Calculated properties

Ca2Cr3O8 [No. 2], at T = 300 K; r2SCAN+U; phonon thermal conductivity in the a direction inside one 100 nm grain 7.3 W/mK; intragrain lattice thermal conductivity along b for a grain size of 100 nm 6.9 W/mK; intragrain lattice thermal conductivity along c for a grain size of 100 nm 5.4 W/mK
MgPdPt2O6 [No. 65], n-type carriers; HSE06 + spin-orbit coupling; Seebeck coefficient α for a doping density of 1e+18/cm³ at 900 K -804 uV/K; Seebeck coefficient α for a doping density of 1e+19/cm³ at 900 K -606 uV/K; Seebeck coefficient α for a doping density of 1e+20/cm³ at 900 K -409 uV/K; Seebeck coefficient α for a doping density of 1e+21/cm³ at 900 K -220 uV/K
PdGaCrO6 [No. 102]; DFT (r2SCAN); EFG Vzz (Ga) -2.35 ×10²¹ V/m²; electric field gradient asymmetry η at the gallium nucleus 0.47; absolute value of the nuclear quadrupole coupling constant of gallium 9.70 MHz; Ga NQR frequency ν_NQR (highest line) 5.03 MHz; EFG Vzz (Cr) 8.07 ×10²¹ V/m²; electric field gradient asymmetry η at the chromium nucleus 0.47
Na4TiO4 [No. 2], p-type transport; r2SCAN + spin-orbit coupling (remark: The holes are so heavy that they may hop rather than move in bands, which the calculation assumes); Seebeck coefficient α for a doping density of 1e+18/cm³ at 300 K 816 uV/K; Seebeck coefficient α for a doping density of 1e+19/cm³ at 300 K 618 uV/K; Seebeck coefficient α for a doping density of 1e+20/cm³ at 300 K 419 uV/K; Seebeck coefficient α for a doping density of 1e+21/cm³ at 300 K 222 uV/K
chalcopyrite ZnSnAs2 [No. 122], -1.6% axial strain in the [001] direction; PET-OMat-S+D3(BJ) (machine-learned potential); lowest ω_opt(Γ) (< 0 if imaginary) 50.47 cm-1
Cs3TlU2Te6 [No. 12]; r2SCAN+rVV10; bare plasma frequency ωpl 0.40 eV; root-mean-square Fermi velocity 1.33 ×10⁵ m/s; λ × ρ0 447 ×10⁻¹⁶ Ω m²; lowest plasma frequency ωp 0.05 eV; ωp,max 0.56 eV; resistivity–mean free path product along the best axis 236 ×10⁻¹⁶ Ω m²
La3Y2LuO9 [No. 156]; DFT (r2SCAN); mean atomic volume 15 Å³/atom
Au3Sb2Te2 [No. 2]; r2SCAN+rVV10; Re εr at 633 nm wavelength -1.1; imaginary permittivity ε″ at 633 nm 18
K3EuSi2O7 [No. 194]; DFT (r2SCAN); EFG Vzz (Si) 2.50 ×10²¹ V/m²; electric field gradient asymmetry η at the silicon nucleus 0.00
C4H8AsOPS2 [P-1]; r2SCAN+rVV10; effective mass of electrons 1.50 m_0
Zr3AlO [No. 63]; DFT (r2SCAN); bulk elastic modulus 147 GPa
TlScSe2 [R-3m], (0001) surface; DFT (r2SCAN) (remark: may be polar); surface energy σ 0.7 J/m²
NaBeVO4 [I-4]; DFT (r2SCAN); 3d-projected electron count per V site in the occupied bands 2.9; VBM-referenced center of mass of the occupied V 3d partial DOS -2.86 eV; 2p-projected electron count per O site in the occupied bands 4.9; VBM-referenced center of mass of the occupied O 2p partial DOS -1.84 eV
SnTe [No. 62]; r2SCAN+rVV10 and r2SCAN; mean ε∞ 20.20 [experiment: SnTe (Fm-3m): electronic permittivity = 45]
C4H7N5O [P-1]; r2SCAN+rVV10; effective hole mass along a direction 11° from the a axis 1.8 m_0; mh at 8° to [001] 4.9 m_0; effective mass of holes at 3° to the ac-plane normal 28 m_0
Li3AmP2 [P-3m1]; DFT (r2SCAN); ħω_p (intraband, unscreened) 2.50 eV; lowest bare plasma energy over all polarisations 0.91 eV; energy of the lowest plasmon mode 15.72 eV; solar absorptivity of the opaque material 68 %; VLT (10 nm film) 61 %; hyperbolic bandwidth 0.25 eV